DFT results

r2SCAN run on hexagonal Sb₄Zr₅ [P6₃/mcm], Hf-on-Zr substitution (7-fold site), dopant: Hf, 10% finished: density of states within about 0.4 eV of the Fermi level = 0.559 states/eV per atom
HSE06 run on triclinic BeI₁₂Y₆ [P1̄] finished: calculated band gap = 0.7 eV
r2SCAN run on Sr4GeN4 [P21/c] finished: distance to the next valence band = 0.00 eV
r2SCAN run on tetragonal Ga₅IrSc [P4/mmm] finished: energy of formation = -0.6 eV/atom
PBEsol run on orthorhombic Ni₃P [Cmcm], (001)-oriented surface, 9.9 Å thick layer finished: surface energy = 2.3 J/m2
r2SCAN run on tetragonal Fe₄Si₇Ta₄ [I4/mmm], (110)-oriented surface finished: surface energy = 2.2 J/m2
r2SCAN with HSE06 band edges run on CsK2Ho(PO4)2 [P-3m1], Zr on Ho's site finished: emission width at 300 K (hole capture at charge 0) = 0.80 eV
r2SCAN run on orthorhombic EuNb₈O₁₄ [Pbam] finished: electrons per atom (filled shells, O 2p) = 4.9, band centre from the Fermi level (filled shells, O 2p) = -5.55 eV
SCAN+rVV10 run on tetragonal Al₅IrLa [P4/mmm] finished: volume = 19 Å³/atom
r2SCAN+U+rVV10 run on monoclinic Cl₄CoCsTl [P2₁/m] finished: electrons per atom (filled shells, Cs 5p) = 6.0, band centre from the valence band top (filled shells, Cs 5p) = -6.71 eV, electrons per atom (filled shells, Tl 6s) = 1.9, band centre from the valence band top (filled shells, Tl 6s) = -3.18 eV, electrons per atom (filled shells, Tl 6p) = 0.8, electrons per atom (filled shells, Co 3d) = 7.2
r2SCAN run on hexagonal RhSnTh [P6̄2m] finished: unscreened plasma energy of free electrons = 2.16 eV, least unscreened plasma energy over polarisations = 1.64 eV, lowest plasmon = 14.56 eV, sunlight absorbed by an opaque piece = 48 %, daylight through a 10 nm film = 21 %, width of hyperbolic range = 0.00 eV
r2SCAN with HSE06 band edges run on rhombohedral Ba₂HN [R3̄m], C-on-N substitution finished: transition level above valence band (+2/+1) = 1.47 eV, transition level below conduction band (+2/+1) = 0.51 eV, transition level above valence band (+1/0) = 1.57 eV, transition level below conduction band (+1/0) = 0.41 eV
r2SCAN run on orthorhombic AgRhSc₃ [Cmcm] finished: states at the Fermi level per eV per atom of its element (Sc 3d) = 0.63, states at the Fermi level per eV per atom of its element (Rh 4d) = 0.25, states at the Fermi level per eV per atom of its element (Ag 4d) = 0.080
r2SCAN run on orthorhombic MgPd₂ [Pnma] finished: elastic constant (C44) = 66.0 GPa, elastic constant (C55) = 20.8 GPa, elastic constant (C66) = 62.0 GPa
r2SCAN run on monoclinic Ge₂NaO₆Tm [C2/c] (remark: 4f levels left out) finished: calculated band gap = 4.3 eV
HSE06 + SOC run on InₓAl₁₋ₓP (x = 0.8125)/InₓGa₁₋ₓAs (x = 0.375) on GaAs(001) finished: electron barrier from the first layer into the second = -0.436 eV, hole barrier from the first layer into the second = -0.615 eV, calculated first layer's gap = 1.874 eV, calculated second layer's gap = 0.823 eV
HSE06 run on monoclinic AuBiS₂ [Pm] finished: calculated least direct gap = 1.53 eV, calculated band gap with spin-orbit coupling = 0.86 eV, calculated least direct gap with spin-orbit coupling = 1.07 eV
r2SCAN run on delafossite CuO₂Y [R3̄m] finished: lattice constant a = 3.533 Å, lattice constant c = 17.00 Å, density = 5.001 g/cm³, mean distance to the nearest neighbour = 1.927 Å; vs observed: a = 3.53, c = 17.13 Å (3-layer polytype, powder)
r2SCAN+rVV10 shifted to the HSE06 gap run on Cs2MoO2S2 [P21/c] finished: refractive index at 589 nm (at 24° from a) = 1.98, refractive index at 589 nm (along b) = 2.03, refractive index at 589 nm (at 50° from c) = 2.28
r2SCAN run on hexagonal BCaRh₄ [P6/mmm] finished: colour CIELAB (L*) = 82, colour CIELAB (a*) = 2, colour CIELAB (b*) = 0.00, colour CIELAB (C*) = 2
LDA run on monoclinic Mo₄Nb₄W₃ [C2/m], (110)-oriented surface, 13.3 Å thick layer finished: density of states within about 0.2 eV of the Fermi level = 0.722 states/eV per atom
r2SCAN run on hexagonal CN₅Ti₆ [P6̄m2] finished: largest spin moment on one atom = 0.595 μB
r2SCAN+rVV10 run on triclinic Br₆GeHgMo [P1̄] finished: calculated least direct gap = 1.93 eV
r2SCAN+rVV10 run on triclinic CuO₃Sn₂ [P1̄] finished: volume = 13 Å³/atom
HSE06 run on a-SiNO (atomic ratio Si:N:O = 36.4:18.2:45.5), interstitial O (remark: this method missed its lab check in oxides; a learned potential made the glass; HSE06 spreads holes too much in silica; only 2 of 6 sites gave a value) finished: standard deviation over sites of the vertical level above valence band (charge 0 to +1) = 0.35 eV
r2SCAN run on monoclinic RuZn₁₁Zr [C2/m] finished: states at the Fermi level = 0.38 per eV per atom
r2SCAN0+SOC run on monoclinic P₃SbSn₂Zn₂ [C2] finished: calculated band gap = 1.9 eV
r2SCAN run on Ca2Au6Si [Fm-3m] finished: energy of formation = -0.5 eV/atom
r2SCAN+rVV10 run on monoclinic C₁₄H₂₀N₂S₂ [P2₁/c] finished: energy of formation = -0.1 eV/atom
PET-OMat-S+D3(BJ) (machine-learned potential) run on rhombohedral Bi₂Se₂Te [R3m], atomically thin sheet, 2L finished: cleavage energy = 0.4 J/m2
r2SCAN run on trigonal MgO₆Zn₅ [P3m1] finished: volume = 12 Å³/atom
r2SCAN+rVV10 run on monoclinic AgSTeY [P2₁] finished: gap slope with pressure = -32.8 meV/GPa, calculated gap slope with log volume = 1.96 eV, calculated least direct gap slope with log volume = 1.85 eV, hydrostatic bulk modulus = 59.8 GPa